{"formula": "Mg3 S5 Se2 Zn4", "sg": "R3m", "case": "+1.2% shear strain between [0001] and [11-20]", "xc": "SevenNet-0+D3(BJ) (machine-learned potential)", "energy relative to the unstrained cell [meV/atom]": 0.178, "shear stress [GPa]": 0.219}
{"formula": "At2 Ce2 Sn1", "sg": "R-3m", "xc": "r2SCAN+rVV10", "energy of formation [eV/atom]": -1.1}
{"formula": "Sr-Pd-Sn compound SrPdSn3", "sg": "I4mm", "xc": "DFT-r2SCAN", "superconducting temperature at other mu star (0.10) [K]": 0.68, "superconducting temperature at other mu star (0.16) [K]": 0.14}
{"formula": "Au(111) on Ca-terminated CaTiO3(010)", "xc": "r2SCAN+rVV10", "remark": "this method failed a lab check: a work of adhesion's change between two substrates", "work of separation [J/m²]": 0.820, "work of adhesion (at most twice the metal's surface energy) [J/m²]": 0.815, "contact angle [degrees]": 110}
{"formula": "Cd2Zn4SSe5", "sg": "Cm", "xc": "PET-MAD-S 1.6 (machine-learned potential)", "energy of formation [eV/atom]": -0.8}
{"formula": "Rb3Tl2I5 (rubidium thallium iodide)", "sg": "C2/m", "case": "Rb self-interstitial, in the growth that favours it most", "xc": "r2SCAN+rVV10 with HSE06 band edges", "remark": "further charges may be stable", "formation energy with Fermi level at valence band top (charge 0) [eV]": 1.60}
{"formula": "SrGe2 (strontium germanide)", "sg": "P-3m1", "xc": "OFR2", "volume [Å³/atom]": 25, "expt.": "volume 25.11 Å³/atom (diffraction)"}
{"formula": "Y3CrC3 (yttrium chromium carbide)", "sg": "Cmcm", "xc": "DFT-r2SCAN", "energy of formation [eV/atom]": -0.4}
{"formula": "Ni-Cu compound Ni5Cu", "sg": "P4/mmm", "xc": "BLYP", "energy of formation [eV/atom]": 0.0}
{"formula": "Ba2Nb5O9 (barium niobium oxide)", "sg": "P4/mmm", "case": "Cs at the Ba position, 1 in 4", "xc": "DFT-PBEsol", "density of states within about 0.4 eV of the Fermi level [states/eV per atom]": 0.217}
{"formula": "melilite-type Sr2MgSi2O7", "xc": "DFT-PBEsol", "volume [Å³/atom]": 14, "expt.": "volume 13.81 Å³/atom (293 K, diffraction)"}
{"formula": "Hf3Si", "sg": "P42/n", "case": "interstitial O", "xc": "DFT-r2SCAN", "binding energy of one added O atom [eV]": 4.78, "volume that one added O atom takes up [Å³]": 5.1, "change of the cell's net moment with one O atom added [μB]": 0.00}
{"formula": "KCuO (potassium copper oxide)", "sg": "I4/mmm", "xc": "DFT-r2SCAN", "elastic constant (C11) [GPa]": 63.2, "elastic constant (C12) [GPa]": 29.4, "elastic constant (C13) [GPa]": 17.4, "elastic constant (C33) [GPa]": 65.3, "elastic constant (C44) [GPa]": 9.0, "elastic constant (C66) [GPa]": 23.6}
{"formula": "tetragonal HfF4", "xc": "DFT-r2SCAN", "mean phonon frequency (Hf) [cm-1]": 179, "mean phonon frequency (F) [cm-1]": 335}
{"formula": "ScZrP2 (scandium zirconium phosphide)", "sg": "R-3m", "xc": "MACE-MPA-0 (machine-learned potential)", "lowest optical phonon at the zone centre (negative if imaginary) [cm⁻¹]": 152.9}
{"formula": "Bi2In2Se5", "sg": "P-3m1", "xc": "r2SCAN+rVV10", "calculated band gap [eV]": 0.5}